B2 rhodium aluminide (RhAl) (#221) (P = 1.5 GPa) was studied in DFT (PBEsol), where its average linear CTE at 300 K equals 8.264 ×10⁻⁶ K⁻¹, its Grüneisen parameter at 300 K equals 1.922, its molar heat capacity at constant pressure and 300 K equals 45.24 J/(mol K) and its standard entropy at 298.15 K equals 49.50 J/(mol K).
Experimentally, ScN (Fm-3m) has a linear thermal expansion coefficient of 8.1 10⁻⁶/K (Debye-Scherrer X-ray diffraction), a heat capacity of 37.1 J/(mol K) (298.15 K) and a standard entropy of 29.7 J/(mol K) (cubic, 298 K). rock-salt scandium mononitride (ScN) was studied in PET-OMAD-S (machine-learned potential), where its average linear CTE at 300 K equals 7.915 ×10⁻⁶ K⁻¹, its Grüneisen parameter at 300 K equals 1.643, its molar heat capacity at constant pressure and 300 K equals 37.82 J/(mol K) and its standard entropy at 298.15 K equals 29.58 J/(mol K).
Experimentally, CdSe (P63mc) has a linear thermal expansion coefficient of 3.8 10⁻⁶/K (300 K). Experimentally, CdSe (hexagonal, P63mc) has a standard entropy of 83.3 J/(mol K) (298 K). Experimentally, CdSe (hexagonal, point group 6mm, P63mc) has a heat capacity of 49.4 J/(mol K) (single crystal, 298 K). Within PET-OMAD-S (machine-learned potential), sphalerite-type cadmium selenide (CdSe) is found to have an average linear CTE at 300 K of 3.025 ×10⁻⁶ K⁻¹, a Grüneisen parameter at 300 K of 0.328, a molar heat capacity at constant pressure and 300 K of 48.20 J/(mol K) and a standard entropy at 298.15 K of 86.66 J/(mol K).
Within PET-OMAD-S (machine-learned potential), AlGaSb₂ (#115) is found to have an average linear CTE at 300 K of 5.428 ×10⁻⁶ K⁻¹, a Grüneisen parameter at 300 K of 0.594, a molar heat capacity at constant pressure and 300 K of 93.44 J/(mol K) and a standard entropy at 298.15 K of 143.64 J/(mol K).
When BeS (F-43m) is measured, the heat capacity is 34 J/(mol K) (298 K) and the standard entropy is 34 J/(mol K) (298 K). zinc-blende beryllium sulphide (BeS) was studied in PET-OMAD-S (machine-learned potential), where its average linear CTE at 300 K equals 5.740 ×10⁻⁶ K⁻¹, its Grüneisen parameter at 300 K equals 0.752, its molar heat capacity at constant pressure and 300 K equals 36.38 J/(mol K) and its standard entropy at 298.15 K equals 30.68 J/(mol K).
Measurements on AgInTe2 (I-42d) find a linear thermal expansion coefficient of 4.3 10⁻⁶/K (chalcopyrite, polycrystal). AgInTe₂ (silver indium telluride) (#122) was studied in DFT (PBEsol), where its average linear CTE at 300 K equals 5.436 ×10⁻⁶ K⁻¹, its Grüneisen parameter at 300 K equals 0.595, its molar heat capacity at constant pressure and 300 K equals 97.56 J/(mol K) and its standard entropy at 298.15 K equals 189.40 J/(mol K).
In experiments on Al (Fm-3m), the linear thermal expansion coefficient is 23.6 10⁻⁶/K (wire), the Grüneisen parameter is 2.17 (293 K, from expansion), the heat capacity is 24.2 J/(mol K) (293 K) and the standard entropy is 28.3 J/(mol K) (fcc, 298 K). Within DFT (PBEsol), Al (Fm-3m) is found to have an average linear CTE at 300 K of 19.15 ×10⁻⁶ K⁻¹, a Grüneisen parameter at 300 K of 2.026, a molar heat capacity at constant pressure and 300 K of 23.78 J/(mol K) and a standard entropy at 298.15 K of 26.69 J/(mol K).
Measurements on Ta (Im-3m) find a linear thermal expansion coefficient of 6.6 10⁻⁶/K (293 K, selected literature value), a Grüneisen parameter of 1.69, a heat capacity of 25.3 J/(mol K) (bcc, 298 K) and a standard entropy of 41.55 J/(mol K) (298 K). Within DFT (PBEsol), alpha-tantalum metal (Ta) is found to have an average linear CTE at 300 K of 6.625 ×10⁻⁶ K⁻¹, a Grüneisen parameter at 300 K of 1.761, a molar heat capacity at constant pressure and 300 K of 25.43 J/(mol K) and a standard entropy at 298.15 K of 41.26 J/(mol K).